crystal & symmetry & case & theory & remark & computed band gap [eV] & experiment \\
\hline
BaZn₇O₈ & P3m1 & - & LAK & - & 1.5 & - \\
C₃BrN & P2₁/m & - & DFT-LDA & - & 3.6 & - \\
Zr₅CrN₆ & C2/m & - & HSE & not the ground state & 0.0 & - \\
BaDy₂NiO₅(100) surface & Immm & 5.6 Å film & GGA-PBEsol & doubtful: the gap is so narrow that the bands may be crossed or inverted & 0.0 & - \\
Tm3Cu4Si4 & Immm & - & r²SCAN & 4f levels left out & 0.0 & - \\
NpBr₃F & Ima2 & - & HSE & - & 2.4 & - \\
NaIn(BF4)2 & P-3 & - & HSE & - & 6.0 & - \\
Mn₆GaGe & P4/mmm & -2% biaxial strain in the (100) plane & HSEsol & - & 0.0 & - \\
half-Heusler ZrPdPb & F-43m & - & HSE & - & 0.5 & - \\
Dy₆ReO₁₂ & P2₁/c & - & HSE & 4f levels left out & 1.9 & - \\
Nb₃MoC₂N₂ & P3m1 & - & HSE & - & 0.0 & - \\
ScSb & P63/mmc & at 1 GPa & r2SCAN+rVV10 & - & 0.0 & - \\
ScAlN₂ & P2/m & - & DFT-LDA & - & 0.6 & - \\
Al₅SiS₄ & I4/m & - & DFT-LDA & - & 0.0 & - \\
GdPS & Pnma & - & HSE & - & 0.9 & - \\
wolframite-type ScTaO4 & P2/c & - & r²SCAN & - & 4.7 & - \\
MoPt2 & P6/mmm & - & HSE & - & 0.0 & - \\
RbPuIrO₆ & C2/m & - & HSE & - & 0.0 & - \\
InS & Fm3̄m & at 1.5 GPa & HSE & - & 0.0 & InS (Pnnm) at ambient pressure: band gap 1.9 eV (single crystal, 300 K, optical measurements) \\
ScInS₂ & - & (112̄0) surface slab, about 7 Å thick (on the ordered crystal's own axes), with Te for the outermost S & mTASK & - & 1.5 & - \\
Ru₂Co₃Ni₂(010) surface & Cm & 8.9 Å film & HSE & - & 0.0 & - \\
Ag₂Te₂O₅ & Ima2 & - & HSE & - & 3.1 & - \\
PdRuF₆ & R3̄ & - & HSE & - & 2.3 & - \\
LuF₃ & P3̄m1 & - & HSE & - & 9.4 & - \\
SiGe5Sb8 & Cc & - & HSE & - & 0.0 & - \\
As2TeO6 & Cmce & - & revM11 & - & 7.1 & - \\
K₂MnZr₂Te₆ & C2/m & - & r2SCAN+rVV10 & - & 0.6 & - \\
Ba₃Tm₂O₅Cl₂ & I4/mmm & - & HSE & 4f levels left out & 5.2 & - \\
Rh₆Zn₅Sb & Immm & - & r²SCAN & - & 0.0 & - \\
Mn₃PtNi₂ & Pmma & - & HSE & - & 0.0 & - \\
ZnMnO₂ & I4̄2d & - & HSE & - & 2.1 & - \\
SrRh2B2 & I4/mmm & - & r²SCAN & - & 0.0 & - \\